Simulation summary

According to r2SCAN+rVV10, caesium thiocyanate (CsSCN) [Pnma] has a phonon contribution to the entropy (T = 50 K) of 29.6 J/(mol K), a phonon contribution to the entropy (T = 100 K) of 64.0 J/(mol K), a phonon contribution to the entropy (T = 200 K) of 108.4 J/(mol K), a phonon contribution to the entropy (T = 298 K) of 138.4 J/(mol K), a phonon contribution to the entropy (T = 600 K) of 197.2 J/(mol K) and a phonon contribution to the entropy (T = 1000 K) of 244.0 J/(mol K).
At the r2SCAN+U level, rhodonite (manganese(II) metasilicate) (MnSiO3) shows a phonon contribution to the entropy (T = 50 K) of 5.0 J/(mol K), a phonon contribution to the entropy (T = 100 K) of 21.0 J/(mol K), a phonon contribution to the entropy (T = 200 K) of 56.0 J/(mol K), a phonon contribution to the entropy (T = 298 K) of 86.5 J/(mol K), a phonon contribution to the entropy (T = 600 K) of 155.5 J/(mol K) and a phonon contribution to the entropy (T = 1000 K) of 214.0 J/(mol K). As measured, MnSiO3 (P-1) has a standard entropy of 100 J/(mol K) (rhodonite (triclinic pyroxenoid), 298 K, adiabatic calorimetry).